Computed values

| Crystal | Space group | Case | Method | Remark | Result | experiment |
|---|---|---|---|---|---|---|
| Al3CoMn6 | R-3m, No. 166 | - | r²SCAN | - | volume 14 Å³/atom | - |
| B2 RuAl | Pm-3m | at 12 GPa | PBEsol | - | lattice constant a 2.927 Å; density 8.477 g/cm³; mean distance to the nearest neighbour 2.535 Å; shortest distance from Al to its first shell of neighbours 2.535 Å; longest distance from Al to its first shell of neighbours 2.535 Å; change in volume -4.776 % | RuAl (Pm-3m) at ambient pressure: a = 2.992 Å (diffraction); RuAl (B2, Pm-3m) at ambient pressure: density = 7.95 g/cm³ |
| CeN2Ra | P4/nmm, No. 129 | - | r²SCAN | - | formation energy -1.2 eV/atom | - |
| Y2Ti3WO12 | P21/c | - | r²SCAN | - | volume 11 Å³/atom | - |
| AsRh2SbSr | I4mm, No. 107 | - | anisotropic Eliashberg theory in PBEsol | - | superconducting temperature by anisotropic Eliashberg theory 1.9 K | - |
| Tl2CdPdF6 | Fm-3m | - | r²SCAN | - | density 7.42 g/cm³; cohesive energy 3.41 eV/atom | - |
| indium nitride (InN) | - | -2.4% (0001) biaxial strain, out-of-plane dimension fixed | GFN1-xTB (tight binding) | - | energy relative to the unstrained cell 11.55 meV/atom; mean in-plane stress, positive in tension -4.680 GPa | - |
| Br2Cl3Nb | C2/m, No. 12 | - | r2SCAN+rVV10 | - | volume 28 Å³/atom | - |
| Au2BaTe2 | Pnma, No. 62 | - | r2SCAN+rVV10 | - | bulk modulus 44 GPa | - |
| Cs3LaI4Br2 | P42/m | - | r2SCAN, of the electrons alone | - | birefringence 0.020; refractive index 1.791 | - |
| cubic ruthenium diselenide | - | - | r2SCAN+rVV10 | - | density 8.16 g/cm³; energy above competing phases -204 meV/atom; cohesive energy 4.58 eV/atom | density = 8.25 g/cm³ (pyrite), cohesive energy = 4.59 eV per atom (heats of formation) |
| BiTbTe3 | R-3m, No. 166 | - | r2SCAN+rVV10 | - | lowest optical vibration 14 cm⁻¹; highest vibration at Γ, with the longitudinal shift 164 cm⁻¹ | - |
| rock-salt TiC | Fm-3m | +1.2% biaxial strain in the (001) plane | MACE-MPA-0 (machine-learned potential) | - | volume 10 Å³/atom | unstrained TiC (Fm-3m): volume = 10.13 Å³/atom (diffraction) |
| CFOTi2 | P3m1, No. 156 | - | r2SCAN+rVV10 | - | net magnetic moment 0.0 μB/atom | - |
| Pb2P2Se6 | R-3 | - | r2SCAN+rVV10 | - | density 5.67 g/cm³; energy above competing phases 43 meV/atom; cohesive energy 3.31 eV/atom | Pb2P2Se6 (monoclinic, P21/c): density = 6.174 g/cm³ (X-ray) |
| MgSe2Zn | P3m1, No. 156 | (0001) plane strained biaxially by -1.5% | PBEsol | - | mean electron effective mass 0.13 m_e | - |
| AlIn2N3 | Imm2, No. 44 | - | r2SCAN+D4 | doubtful | hole mass (harmonic mean over directions) 0.306 m_e | - |
| AuRa | Fm-3m, No. 225 | - | PBEsol | - | logarithmic mean energy of the phonons that couple 5.7 meV; product of λ and the phonons' mean square energy 12 meV² | - |
| lithium orthoantimonate (Li3SbO4) | P2/c, No. 13 | - | HSE06 | - | volume 9 Å³/atom | volume = 9.49 Å³/atom (293 K, diffraction) |
| N4Nb2TaZr | P-6m2, No. 187 | - | PBEsol | - | formation energy -1.4 eV/atom | - |
| AlPO4 | Fddd | - | r2SCAN+rVV10 | - | volume 21 Å³/atom | AlPO4 (P3221): volume = 12.88 Å³/atom (298 K, diffraction) |
| Al2InNaS4 | P4/mcc, No. 124 | gap: HSE06, wavelength: 589, thickness: 500 | r²SCAN | - | calculated Kane energy of the transition across the least direct gap 5.24 eV | - |
| monoclinic CuF2 | P21/c | - | r²SCAN | - | density 4.90 g/cm³; energy above competing phases -197 meV/atom; cohesive energy 3.72 eV/atom | density = 4.85 g/cm³, cohesive energy = 3.55 eV per atom (heats of formation) |
| LiMg7 | P-6m2 | Zn substituting for Mg (site 1 of 4), 1 in 28 | PBEsol | - | density of states within about 0.4 eV of the Fermi level 0.385 states/eV per atom | - |